According to r2SCAN with HSE06 band edges, N on S's site in Sr(SCN)2 (C2/c) has a zero phonon line (electron capture at charge 0) of 3.31 eV, a relaxation energy (electron capture at charge 0) of 1.05 eV, a mean phonon energy (electron capture at charge 0) of 32 meV, a classical barrier to nonradiative capture (electron capture at charge 0) of 1.22 eV, an emission peak if radiative (electron capture at charge 0) of 2.26 eV and an emission width at 300 K (electron capture at charge 0) of 0.58 eV.
According to HSE06+D3, zinc-blende InSb (F-43m) has a calculated band gap of 0.61 eV. In the lab, InSb (F-43m) shows a band gap of 0.17 eV (zinc blende, 300 K, infrared absorption).
At the DFT (PBEsol) level, Mn$_{2}$RuAuSb$_{2}$ (P$\bar{4}$m2, #115) shows a volume of 19.3 Å³ per atom.
At the DFT (PBEsol) level, MgYGaGe$_{2}$ (P3m1, #156) shows a lowest optical phonon at the zone centre (negative if imaginary) of 95.29 cm⁻¹, a resistivity from phonons at 300 K (in the basal plane) of 39.36 μΩ cm, a resistivity from phonons at 300 K (along c) of 48.91 μΩ cm, an electron-phonon coupling constant λ of 0.219 and an electrons' mean free path at 300 K of 12.83 nm.